{"compound": "Sc6CP2S3", "space_group": "C2/m", "method": "r2SCAN", "ħω_p [eV]": 3.95, "Fermi-surface rms average of v_F [×10⁵ m/s]": 5.98, "figure of merit ρ_0λ [×10⁻¹⁶ Ω m²]": 19.4, "ω_p,min [eV]": 3.52, "maximum plasma frequency [eV]": 4.32, "ρ × λ (best axis) [×10⁻¹⁶ Ω m²]": 16.8}
{"compound": "stannite-type Ag2ZnGeSe4", "method": "HSEsol", "calculated minimum direct energy gap [eV]": 0.688}
{"compound": "Ba2ZnHfO5", "space_group": "Imma", "method": "r2SCAN", "E_form [eV/atom]": -3.00}
{"compound": "ordered PbSe0.5Te0.5 (100) surface", "space_group": "I4_1/amd", "system": "15.7 Å film", "method": "HSE06", "surface ionization potential (IP) [eV]": 4.70}
{"compound": "cubic strontium fluoride (110)/orthorhombic ScAlN2 (010) [wurtzite (10-10)] heterointerface", "method": "r²SCAN+rVV10 with HSE06 band edges", "valence band discontinuity ΔE_v (positive if higher in SrF2) [eV]": -4.44, "conduction band discontinuity ΔE_c (positive if higher in SrF2) [eV]": 0.43}
{"compound": "luzonite Cu3AsS4", "method": "HSE06", "calculated E_g (direct) [eV]": 0.85, "expt.": "band gap = 1.2 eV"}
{"compound": "Nb3TaRu4", "space_group": "P4/mmm", "method": "PBEsol", "remark": "without LO-TO splitting", "highest optical phonon frequency at Γ [cm⁻¹]": 221}
{"compound": "Rb3HTe2O8", "space_group": "C2/m", "method": "HSE06", "calculated electronic band gap [eV]": 4.56}
{"compound": "SrCu4Zn8", "space_group": "I4/mmm", "method": "r2SCAN", "mean net atomic charge of Sr from Bader analysis [e]": 1.32, "mean net atomic charge of Cu from Bader analysis [e]": -0.29, "mean net atomic charge of Zn from Bader analysis [e]": -0.02}
{"compound": "PtO2 (platinic oxide)", "space_group": "P6_3mc", "system": "lithium at an interstitial site", "method": "r²SCAN+rVV10 with HSE06 band edges", "remark": "further charges may be stable", "zero-phonon line for hole capture in charge state 0 [eV]": 2.60, "relaxation energy for hole capture in charge state 0 [eV]": 0.66, "⟨ħω⟩ (h⁺ capture, initial q = 0) [meV]": 50, "lower-bound Huang-Rhys factor for capture of a hole by the defect with charge 0": 13.2, "crossing-point barrier for nonradiative multiphonon hole capture by the center in charge state 0 [eV]": 1.40, "vertical emission energy for radiative hole capture by the 0 state [eV]": 1.93}
{"compound": "BaSrPBr", "space_group": "R3m", "method": "r²SCAN+rVV10", "E_form [eV/atom]": -1.83}
{"compound": "Ca2MnHfO6", "space_group": "P2_1/c", "method": "r²SCAN+U", "E_form [eV/atom]": -3.14}